Simulation summary

When F6 Sn1 Ti1 (C2/c) is calculated with DFT-r2SCAN, the rate of change of the band gap with pressure is 5.8 meV/GPa, the calculated V(dE_g/dV) is -0.09 eV, the calculated logarithmic volume derivative of the minimum direct bandgap is -0.27 eV and the bulk modulus (K) is 14.9 GPa.
When Ga4 Mg2 Ni1 Pd1 (Amm2) is calculated with DFT-r2SCAN, the bulk elastic modulus is 94 GPa.
We ran DFT-r2SCAN on LiSr2Al(CN2)4 (C2/c) and found that its band center of the strongest IR absorption is 2124 1/cm, its intensity of the strongest infrared line is 11024 km/mol, its total integrated IR intensity is 16283 km/mol and its highest polar longitudinal optical phonon frequency is 2267 1/cm.
We ran r²SCAN+rVV10 shifted to the HSE06 gap on C12H16N2 (P21/c) and found that its threshold energy for direct absorption of 1 per micrometer is 7.01 eV, its calculated E_onset − E_g is 0.03 eV, its coefficient of direct absorption for 589 nm light is 0.00 per μm and its photovoltaic efficiency limit of a 0.5 μm film from direct optical transitions is 0.0 %.
When Br4 Cs2 F2 Np1 (C2/m) is calculated with r²SCAN+rVV10, the Np-site μ_spin magnitude (incl. SOC) is 2.38 Bohr magnetons and the total spin magnetic moment with spin-orbit coupling is 2.87 μB per formula unit.
When the Li1 Ni5 Sn3(101̄0) surface (P6₃22) is calculated with DFT-r2SCAN, the E_vac − E_F is 4.30 eV.
When Ba1 Cu1 Lu1 S1 Se2 (Cmcm) is calculated with r²SCAN shifted to the HSE06 gap, the real part of the refractive index for E ∥ a at 589 nm is 2.72, the refractive index at 589 nm for light polarized along b is 2.65 and the index of refraction for c-polarized light (589 nm) is 2.69.
When Mg1 Pt6 Sb1 (P4/mmm) is calculated with DFT-r2SCAN, the bulk elastic modulus is 214 GPa.
When Lu2Ni12As7 (P-6) is calculated with DFT-r2SCAN, the barycentre of the filled part of the As 4s band referenced to the Fermi energy is -12.73 eV, the As 4p PDOS per atom integrated over occupied states is 3.8 and the barycentre of the filled part of the As 4p band referenced to the Fermi energy is -5.15 eV.
When Fe6 Ga6 Hf1 (Immm) is calculated with DFT-r2SCAN, the Hf 5d PDOS per atom integrated over occupied states is 3.2, the barycentre of the filled part of the Hf 5d band referenced to the Fermi energy is -2.64 eV, the Fe 3d PDOS per atom integrated over occupied states is 6.8, the barycentre of the filled part of the Fe 3d band referenced to the Fermi energy is -2.60 eV, the Ga 4s PDOS per atom integrated over occupied states is 1.2 and the barycentre of the filled part of the Ga 4s band referenced to the Fermi energy is -6.83 eV.
When Ir2 Ru1 Y4 (R3̄m) is calculated with DFT-r2SCAN, the optical absorption per unit volume of a small spherical particle in water between 400 and 700 nm is 20 μm²/μm³ and the optical absorption per unit volume of a small spherical particle in water between 700 and 1350 nm is 5.9 μm²/μm³.
We ran DFT-r2SCAN on Ca1 Ce1 Nb2 O8 (I4̄) and found that its V/N is 12.6 Å3/atom.
When Co3 Lu2 Ni1 Tl2 (Pmm2) (double counting: fixed, kelvin: 600) is calculated with PBEsol+DMFT at 600 K with a fixed double counting, the DMFT magnetic-ion character of the band-edge states (lesser of the two edge values, 0 if there is no gap or a broad band defines it) is 0.00 %.
Experimentally, Zr0.5Ti0.5O2 (orthorhombic, Pbcn) has a density of 5.15 g/cm³ (theoretical density from unit cell). We ran DFT-r2SCAN on ordered Zr₀.₅Ti₀.₅O₂ (P2/c) and found that its ΔE_hull is 5 meV atom⁻¹, its cohesive energy (E_coh) is 7.15 eV atom⁻¹ and its density is 5.30 g/cc.
When PtInF7 (P21/c) is calculated with DFT-r2SCAN, the ΔH_f is -2.07 eV atom⁻¹.
We ran r²SCAN + SOC on hole carriers in ordered LiTa₀.₅Nb₀.₅O₃ (R3) and found that its peak relaxation-time-normalized power factor at 300 K is 21 ×10¹⁰ W/(m K² s), its peak relaxation-time-normalized power factor at 600 K is 33 ×10¹⁰ W/(m K² s) and its peak relaxation-time-normalized power factor at 900 K is 37 ×10¹⁰ W/(m K² s).
In experiments on Cu2SnS3 (Cc), the thermal conductivity is 2.38 W/(m K) (polycrystal, 94% dense, 323 K, less the electrons' part, laser flash). When mohite (dicopper tin trisulfide) (at 300 kelvin) is calculated with DFT-r2SCAN, the phononic part of the thermal conductivity for heat flow along the crystallographic a axis is 6.1 W m-1 K-1, the lattice thermal conductivity along the b axis is 5.6 W m-1 K-1 and the LTC along the c-axis is 6.1 W m-1 K-1.
We ran DFT-r2SCAN on Li5HCl4 (I4/mmm) (+2% uniaxial strain along [110]) and found that its calculated direct band gap is 5.229 eV.
We ran DFT-HSE06 on the (010) surface of NaLa2OsO6 (P21/c) (ending in O over O, from the bulk band edges) and found that its surface ionization energy is 5.57 eV.
When Ca1 La2 Te3 (P3̄m1) is calculated with r²SCAN+rVV10, the V/N is 33.2 Å3/atom.
When Pt1 Rh2 W2 (C2/c) is calculated with DFT-r2SCAN, the plasma energy ħω_p is 3.56 eV, the √⟨v_F²⟩ is 3.29 ×10⁵ m/s, the λ × ρ_0 is 13.9 ×10⁻¹⁶ Ω m², the lowest plasma frequency ω_p is 3.05 eV, the maximum plasma frequency is 4.01 eV and the electrical resistivity times electron mean free path (ρ·λ) for transport along the best axis is 11.2 ×10⁻¹⁶ Ω m².
We ran DD-RSH-CAM on a native vanadium interstitial in zircon-type bismuth vanadate (remark: further charges may be stable) and found that its charge-state transition level (5+/4+) under the CBM is 4.08 eV, its charge-state transition level (4+/3+) referenced to the VBM is 1.68 eV, its charge-state transition level (4+/3+) under the CBM is 3.00 eV and its charge-state transition level (3+/1+) referenced to the VBM is 2.60 eV.
When Au2 Zn5 (C2/c) is calculated with DFT-r2SCAN, the mean atoms-in-molecules (AIM) charge on Au is -0.97 e and the mean atoms-in-molecules (AIM) charge on Zn is 0.39 e.
We ran DFT-r2SCAN on Li2AcBS4 (I-42m) and found that its ΔE_hull is 27 meV atom⁻¹, its cohesive energy (E_coh) is 4.63 eV atom⁻¹, its density is 4.16 g/cc and its formation energy E_f calculated with spin–orbit coupling (SOC) is -1.538 eV atom⁻¹.
As measured, ZnGeN2 (Pna21) has a band gap of 3.4 eV (photoluminescence). When orthorhombic ZnGeN2 (Pna21) is calculated with HSEsol, the calculated E_gap is 3.38 eV.
We ran DFT-r2SCAN on Ga1 In1 Te1 (P3m1) and found that its density is 6.28 g/cc, its formation energy ΔE_cp relative to the most competing phases is 134 meV atom⁻¹, its cohesive energy (E_coh) is 2.69 eV atom⁻¹ and its density of states at the Fermi level is 0.29 per eV per atom.
When ordered Ga₀.₅Al₀.₅Bi (R3m) is calculated with r²SCAN+rVV10, the single-axis rms displacement u_rms (Ga, 298 K) is 0.129 angstrom, the single-axis rms displacement u_rms (Al, 298 K) is 0.124 angstrom and the single-axis rms displacement u_rms (Bi, 298 K) is 0.117 angstrom.
When Al1 As1 Ga2 P2 (I4̄m2) ((001)-plane biaxial strain: -2.25%) is calculated with DFT-r2SCAN, the V/N is 20.6 Å3/atom.
When Ga2 Ni1 (Cmcm) is calculated with DFT-r2SCAN, the calculated E_gap is 0.00 eV.
Measurements on V (bcc, Im-3m) find a bulk modulus of 161.9 GPa. When V (vanadium) (Pm3̄n) is calculated with DFT-PBEsol, the bulk elastic modulus is 197 GPa.
We ran r²SCAN+rVV10 on AsSe (arsenic monoselenide) (Pmma) and found that its unscreened Drude plasma energy is 4.08 eV, its smallest eigenvalue of the unscreened plasma frequency tensor is 0.29 eV, its lowest volume plasmon energy E_p is 5.24 eV, its interband absorption edge is 0.95 eV and its solar absorptance α_s (opaque) is 58 %.
We ran DFT-r2SCAN on Ag8 In1 Mg2 (Imm2) and found that its ΔH_f is -0.07 eV atom⁻¹.